[r2SCAN+rVV10] BaCaTi2O6 in Pmc2_1: calculated minimum direct band gap = 2.69 eV
[r²SCAN] RbPdAuCl4 in C2/c: net spin moment = 0.00 μB/atom
[r2SCANh] MnSb2O6 in P4_2/mnm: net spin moment = 0.00 μB/atom [observed: MnSb2O6 (trigonal chiral layered, P321): saturation moment per atom = 0.5444 μB (powder, in a saturating field, 2.4 K, pulsed-field magnetisation)]
[r2SCAN+rVV10] Cs3Ag3Bi2 in I-43m: mass per unit volume = 6.25 g/cm³, energy relative to the most stable decomposition products = 166 meV/atom, E_coh per atom = 2.30 eV per atom
[G0W0 with the Wannier-Mott model (from r2SCAN)] chalcopyrite AgGaS2 in I-42d (remark: with the Wannier-Mott model standing in for that equation): calculated optical bandgap at the G0W0/BSE level = 2.34 eV [observed: band gap = 2.73 eV]
[HSE] TaOI2 in C2/m: calculated band gap E_g = 1.68 eV
[r²SCAN] GdRh4B in P6/mmm: mass per unit volume = 10.62 g/cm³, energy relative to the most stable decomposition products = 106 meV/atom, E_coh per atom = 5.88 eV per atom, electronic DOS g(E_F) = 0.87 per eV per atom
[GGA-PBE] TbMg6 in R-3m: volume = 24.0 Å³/atom
[GGA-PBEsol] β-SrCN2 in R-3m: volume = 16.9 Å³/atom [observed: volume = 17.12 Å³/atom (293 K, diffraction)]
[r2SCAN, of the electrons alone] TlC2O2 in Fmmm: optical birefringence = 0.387, refraction index = 1.955
[r2SCAN+U] Sr2CoFeO6 in I4/mmm: heat of formation = -2.06 eV per atom
[r²SCAN] BaPtP in P-6m2: volume = 24.2 Å³/atom
[optB88-vdW] cubic BAs in F-43m, (111)-plane biaxial strain: -1.6%: harmonic mean of the directional hole effective masses = 0.241 m₀, ΔE vs. the undeformed cell = 7.999 meV/atom, mean biaxial stress (tension positive) = -5.911 GPa
[PET-OMAD-S (machine-learned potential)] zinc-blende BP in F-43m, pressurized to 5 GPa: B_0 = 179 GPa [observed: BP (zinc blende, F-43m) at ambient pressure: bulk modulus = 173 GPa (elastic measurements)]
[r2SCAN+rVV10] BiTe in P-3m1: heat of formation = -0.23 eV per atom [observed: formation enthalpy = -34 kJ/mol (298 K, EMF of concentration cells)]
[r2SCAN+D4] AlSb2Te2Br5 in P-1: calculated minimum direct band gap = 1.73 eV
[r2SCAN+rVV10] BaPd4P4 in I4/mmm, without spin polarization: mass per unit volume = 6.60 g/cm³, E_coh per atom = 4.32 eV per atom, electronic DOS g(E_F) = 0.585 per eV per atom
[r²SCAN] La3Mg4Ge4 in Immm: maximum local magnetic moment = 0.06 μB, magnetisation μ_0M = 0.03 T, abs(P(E_F)) = 30 %
[HSE] Na2UF6 in P-3: bandgap calculated with the HSE06 hybrid functional = 3.71 eV
[r2SCAN+U] NiCoF6 in P2/c: heat of formation = -1.97 eV per atom
[r2SCAN+rVV10] Mg4ReN5 in I4/m: volume = 9.8 Å³/atom
[r2SCAN+D4] Al2TeSe in P-6m2: calculated band gap E_g = 1.28 eV
[r²SCAN] Ra2BaAu2 in P4/mbm: mass per unit volume = 8.26 g/cm³, energy relative to the most stable decomposition products = 32 meV/atom, E_coh per atom = 2.96 eV per atom, electronic DOS g(E_F) = 0.36 per eV per atom
[GGA-PBEsol] HfTiN2 in R3m, in the unit cell of HfZrN2: basal-plane ρλ = 13.89 10⁻¹⁶ Ω m², ρλ figure of merit for c-axis transport = 13.39 10⁻¹⁶ Ω m²
[rev-vdW-DF2] NbO in Pm-3m, pressurized to 6 GPa: calculated band gap E_g = 0.00 eV [observed: NbO (NaCl type, Pm-3m) at ambient pressure: band gap = 0 eV (a metal, no gap)]
[r²SCAN] Ac4OsBr4 in C2/c: heat of formation = -1.43 eV per atom
[r²SCAN] half-Heusler TiNiGe in F-43m, at 3 GPa: harmonic mean of the directional hole effective masses = 0.801 m₀
[r²SCAN] NaTcO(PO4) in C2/c: mass per unit volume = 4.17 g/cm³, energy relative to the most stable decomposition products = -17 meV/atom, E_coh per atom = 5.26 eV per atom
[r²SCAN] Sc2Hf3Ti7N12 in P4/mmm: smallest eigenvalue of the plasma frequency tensor = 5.23 eV, solar absorptance of a flat surface = 27 %, negative of the ratio of the real to the imaginary part of the permittivity at 633 nm = 3.07, R at 633 nm = 82 %, reflectance difference between polarizations at 633 nm = 9 points, intermediate principal plasma energy normalized to the largest = 1
[HSE] CsTi2O3F3 in F-43m: calculated band gap E_g = 5.42 eV
[r2SCAN+U] BaCoF4 in Cmc2_1: spin polarisation of the current along its most favourable direction = 0.0 %, largest altermagnetic band splitting = 0.00 eV, average AM spin splitting = 0.000 eV, stabilization energy of the best altermagnetic state over the best non-altermagnetic state = -13.0 meV per magnetic atom
[r2SCAN+D3(BJ)] AgNO2 in Imm2, under uniaxial strain of +1.2% in the [100] direction: lowest zone-center optical phonon frequency (negative if imaginary) = 40.04 cm-1